Calculated properties

When orthorhombic AmZn3P3 [Cmcm, orthorhombic] is calculated with r2SCAN, the mean atomic volume is 19.5 Å³ per atom. When tetragonal Ti2VPt [P42/mmc, tetragonal] is calculated with r2SCAN, the magnetic moment per atom is 0.00 Bohr magnetons per atom. When monoclinic Ca2ScTaN4 [P2/m, monoclinic] is calculated with r2SCAN, the formation enthalpy is -1.63 eV per atom. We ran r2SCAN on tetragonal Sr2PtZn3Ga4 [P-4m2, tetragonal] and found that its unscreened free-carrier plasma energy ħω_p is 5.48 eV, its minimum principal-axis bare plasma energy ħω_p,min is 3.87 eV, its ħω of the lowest plasmon is 12.44 eV, its quasi-static Q_LSPR (−ε_1/ε_2) at 633 nm is 0.88, its total solar absorptance of an opaque surface is 33 % and its visible transmittance T_vis at a film thickness of 10 nm is 33 %. When TlCuSe2 [I-42d] is calculated with HSEsol, the mean atomic volume is 24.8 Å³ per atom. In the lab, it shows a volume of 24.81 Å³/atom (diffraction). We ran PBEsol on the (100) surface of Sr6InAl [I4/mmm] (14.3 Å film) (remark: doubtful) and found that its density of states within about 0.2 eV of the Fermi energy is 0.890 states/eV per atom. When trigonal Ce2O2S [P-3m1, trigonal] is calculated with r2SCAN, the magnetic moment per atom is 0.40 Bohr magnetons per atom. When the 99Ru Mössbauer spectrum of La8RuZn2 [C2/m] is calculated with r2SCAN, the ruthenium isomer shift referenced to metallic ruthenium is 0.20 mm/s, the Ru quadrupole coupling constant is 0.96 mm/s, the ruthenium electric field gradient (V_zz) is 12.4 ×10²¹ V/m² and the Ru-site field-gradient asymmetry parameter is 0.87. We ran DD-RSH-CAM on hexagonal ordered Ba0.5Ca0.5S [P63/mmc, hexagonal] and found that its computed E_g^dir is 4.258 eV. When orthorhombic Y2Co5Ga4 [Fmmm, orthorhombic] is calculated with r2SCAN, the resistivity–mean free path product along the worst axis is 25.1 ×10⁻¹⁶ Ω m² and the current spin polarisation P is 70 %. We ran r2SCAN on triclinic Pt4Cu5Ge [P-1, triclinic] and found that its single-crystal elastic constant C45 is 2.4 GPa, its single-crystal elastic constant C46 is 13.4 GPa and its single-crystal elastic constant C56 is 10.9 GPa. We ran r²SCAN+rVV10 shifted to the HSE06 gap on C2H10Cl2N2 [P21/c] and found that its n (λ = 589 nm, E at 11° to a) is 1.65, its index of refraction along b at a wavelength of 589 nm is 1.66 and its n (λ = 589 nm, E at 12° to c) is 1.68. We ran HSE06 on monoclinic NaAg2TeCl8 [P2/m, monoclinic] and found that its computed bandgap is 0.13 eV. We ran PBEsol on rutile molybdenum(IV) oxide [P42/mnm, tetragonal] and found that its magnetic moment per atom is 0.61 Bohr magnetons per atom. When orthorhombic Ca3Mg2In9 [Immm, orthorhombic] is calculated with r2SCAN, the ε″ (interband, 3 eV) is 13 and the ε″ (interband, 5 eV) is 3.6. We ran r2SCAN on Ga2Al4P3Sb3 [P-4m2] (-3.6% biaxial strain in the (001) plane) and found that its energy relative to the unstrained structure is 24.32 meV per atom and its mean in-plane normal stress in the tension-positive convention is -4.580 GPa. We ran r2SCAN on orthorhombic TaRu6Ga5 [Cmmm, orthorhombic] and found that its Drude plasma frequency is 4.45 eV, its root mean square (RMS) electron velocity on the Fermi surface is 3.90 ×10⁵ m/s, its ρλ is 11.7 ×10⁻¹⁶ Ω m², its minimum unscreened plasma frequency is 3.97 eV, its largest principal plasma frequency is 4.82 eV and its product of resistivity and electron mean free path along the most favourable axis is 10.6 ×10⁻¹⁶ Ω m². We ran HSE06 on tetragonal CdNi2F6 [P42/mnm, tetragonal] and found that its largest absolute integrated magnetization in any Ni atomic sphere is 1.76 μ_B. When Ga3AsSe3 [Cm] is calculated with r²SCAN+rVV10, the incompressibility is 47 GPa. When molysite (iron(III) chloride) [R-3, rhombohedral] is calculated with HSE06, the optical permittivity ε_opt is 4.04, the real part of the refractive index is 2.01, the birefringence Δn is 0.277, the R (below E_g) is 0.113 and the electronic dipole polarizability is 11.1 Å³ per formula unit. When tetragonal Sr2Ni4AlGe3 [P-4m2, tetragonal] is calculated with r2SCAN, the average Bader volume of Sr is 17.1 Å³, the average Bader volume of Ni is 17.2 Å³, the average Bader volume of Al is 10.3 Å³ and the average Bader volume of Ge is 19.8 Å³. When the (010) surface of KEr(SO4)2 [P21/c] (ending in O over K) is calculated with r2SCAN, the specific surface energy is 0.22 J/m². We ran r2SCAN on monoclinic Cu2InSn2 [C2/c, monoclinic] and found that its Drude plasma frequency is 5.48 eV, its root mean square (RMS) electron velocity on the Fermi surface is 9.00 ×10⁵ m/s, its ρλ is 15.9 ×10⁻¹⁶ Ω m², its minimum unscreened plasma frequency is 5.38 eV, its largest principal plasma frequency is 5.57 eV and its product of resistivity and electron mean free path along the most favourable axis is 14.7 ×10⁻¹⁶ Ω m². When orthorhombic In2SnSiP4 [Fmm2, orthorhombic] is calculated with r2SCAN, the optical reflectivity R at 450 nm is 40 %, the optical reflectivity R at 550 nm is 37 %, the optical reflectivity R at 633 nm is 40 % and the optical reflectivity R at 650 nm is 41 %. When 121Sb Mössbauer spectroscopy of trigonal EuMg5Sb4 [P-3m1, trigonal] is calculated with r²SCAN+rVV10, the site-averaged isomer shift δ_IS (rel. to InSb) is 1.42 mm/s. When rhombohedral Tl3MgIn3Br8 [R-3m, rhombohedral] is calculated with r²SCAN+rVV10, the thallium electric field gradient (V_zz) is 7.32 ×10²¹ V/m², the Tl-site field-gradient asymmetry parameter is 0.41, the magnesium electric field gradient (V_zz) is 0.019 ×10²¹ V/m², the Mg-site field-gradient asymmetry parameter is 0.00, the size of the Mg NMR quadrupolar coupling C_Q is 0.091 MHz and the highest pure quadrupole resonance frequency of magnesium is 0.027 MHz. When orthorhombic GaAl2BAs4 [Amm2, orthorhombic] is calculated with AK13, the directional harmonic mean hole mass ⟨1/m_h*⟩⁻¹ is 0.254 m₀. We ran r²SCAN+rVV10 on tetragonal KIr4GaAl2Ge [P4/nmm, tetragonal] and found that its density is 11.00 g/cm³, its signed distance to the hull of all other phases (positive above) is 41 meV per atom, its cohesive energy per atom is 5.72 eV per atom and its density of states at the Fermi energy is 0.23 per eV per atom. When interstitial Li in Sc2S3 [P-1] (in the growth that favours it most) is calculated with r²SCAN with HSE06 band edges, the E_form at the VBM (q = +1) is -1.80 eV and the E_form at the VBM (q = 0) is 0.40 eV. We ran r2SCAN on orthorhombic ZrAgZnIn [Pmmm, orthorhombic] and found that its average interband contribution to Im(ε) in the 800–2500 nm range is 24. We ran r2SCAN on orthorhombic Sr2RhPdGa4 [Amm2, orthorhombic] and found that its Fermi-level density of states is 0.45 per eV per atom. We ran HSE06 on orthorhombic SrMgPt2Ga4 [Amm2, orthorhombic] (remark: doubtful: it includes the strain energy of another functional's geometry) and found that its formation enthalpy is -0.70 eV per atom.